r²SCAN gives Tb3GaO6 (space group Cmc2_1, No. 36) a shear modulus of 68 GPa and a Young's modulus of 178 GPa. r2SCAN+rVV10 gives amorphous La17.5Hf9.8Nb7.7O65 (remark: a learned potential made the glass) a density of 6.675 g/cm³, a Young's modulus of 90.236 GPa, a mean coordination of the cations of 6.463, a mean bond length of 2.287 Å and a formation energy of -3.578 eV/atom. r2SCAN+U predicts that CaCrP2O7 (space group P-1) has an elastic constant (C45) of -7.0 GPa, an elastic constant (C46) of -4.8 GPa and an elastic constant (C56) of 6.8 GPa. r²SCAN gives BaIrGe2 (space group Cmcm, No. 63) an elastic constant (C11) of 149 GPa, an elastic constant (C12) of 39.9 GPa, an elastic constant (C13) of 88.9 GPa, an elastic constant (C22) of 98.9 GPa, an elastic constant (C23) of 45.5 GPa and an elastic constant (C33) of 127 GPa. r²SCAN predicts that LaScZn2Al2 (space group P-3m1, No. 164) has a states at the Fermi level per eV per atom of its element (La 5d) of 1.19, a states at the Fermi level per eV per atom of its element (La 4f) of 0.056, a states at the Fermi level per eV per atom of its element (Sc 3d) of 0.86, a states at the Fermi level per eV per atom of its element (Zn 3d) of 0.019 and a states at the Fermi level per eV per atom of its element (Al 3p) of 0.33. r²SCAN predicts that a (111)-oriented surface of B2 YRh (space group Pm-3m, No. 221) has a work function of 3.29 eV. r²SCAN gives La3PtGa10 (space group Pmmm, No. 47) a resistivity times mean free path along worst axis of 72.2 ×10⁻¹⁶ Ω m². PET-OMAD-S (machine-learned potential) gives monoclinic barium bismuth oxide (space group C2/m, No. 12) (+3% biaxial (001) strain at constant perpendicular cell length) an energy relative to the unstrained cell of 20.75 meV/atom and a mean in-plane stress, positive in tension of 6.329 GPa. r²SCAN predicts that Ag3Au7Sn2 (space group P2/m, No. 10) has a computed band gap of 0.00 eV. r²SCAN predicts that Sc2AsS (space group P63/mmc) has a net moment of 0.00 μB/atom. MVS gives Hf3VN (space group Pm-3m) a density of states within about 0.2 eV of the Fermi level of 0.550 states/eV per atom. LAK predicts that Ru2TiNiAl4 (space group P4mm, No. 99) has a density of states within about 0.2 eV of the Fermi level of 0.507 states/eV per atom. r2SCAN+U predicts that lithium cobalt(II) phosphate (space group C2/c, No. 15) (at T = 300 K) has a median free path (heat carriers) of 25 nm, a median speed (heat carriers) of 3.7 km/s and a median lifetime (heat carriers) of 6.0 ps. HSE06 gives Ta2NbPt (space group Fm-3m, No. 225) (remark: doubtful: it includes the strain energy of another functional's geometry) an energy of formation of -0.35 eV/atom. r²SCAN gives CaNi4GeP2 (space group P4/mmm, No. 123) a field gradient Vzz (Ca) of -1.01 ×10²¹ V/m², a field gradient's asymmetry (Ca) of 0.00, a quadrupole coupling size (Ca) of 1.00 MHz, a highest NQR line (Ca) of 0.214 MHz, a field gradient Vzz (Ni) of -1.87 ×10²¹ V/m² and a field gradient's asymmetry (Ni) of 0.50. r²SCAN predicts that Co4MnSe8 (space group F-43m) has a mean phonon frequency (Co) of 211 cm-1, a mean phonon frequency (Mn) of 204 cm-1 and a mean phonon frequency (Se) of 160 cm-1. r²SCAN gives Sr3UZr2N6 (space group C2/m, No. 12) (at T = 600 K) a median free path (heat carriers) of 19 nm, a median speed (heat carriers) of 3.2 km/s and a median lifetime (heat carriers) of 5.4 ps. r²SCAN gives μ-phase Ta7Fe6 an electrons per atom (filled shells, Ta 5d) of 4.1, a band centre from the Fermi level (filled shells, Ta 5d) of -2.27 eV, an electrons per atom (filled shells, Fe 3d) of 6.7 and a band centre from the Fermi level (filled shells, Fe 3d) of -2.56 eV. mTASK gives K4BeAsP (space group R3m, No. 160) (remark: doubtful) a hole mass (harmonic mean over directions) of 5.237 m_e. r2SCAN+rVV10 predicts that a (10-11)-oriented surface of SrGa2Sb2 (space group R-3m, No. 166) (terminated by Ga over Sb) has an outer atoms move out from slab middle (Ga) of -0.56 Å. Measurements on CuCrO2 (R-3m) find a volume of 10.91 Å³/atom (diffraction). r2SCAN+U predicts that copper(I) chromite (space group C2/m, No. 12) has a volume of 10.9 Å³/atom. r²SCAN gives Li2AgSb (space group F-43m, No. 216) an electronic permittivity of 15.4, an ionic permittivity of 12.8, a refractive index of 3.93, a birefringence of 0.000, a reflectance below the gap of 0.353 and an electronic polarisability of 14.3 Å³ per formula unit. r²SCAN gives Y2Ta3Ge4 (space group P2_1/c, No. 14) a volume of 18.6 Å³/atom. r²SCAN gives the (110) surface of Co3Si (space group I-4) a surface energy of 1.71 J/m2.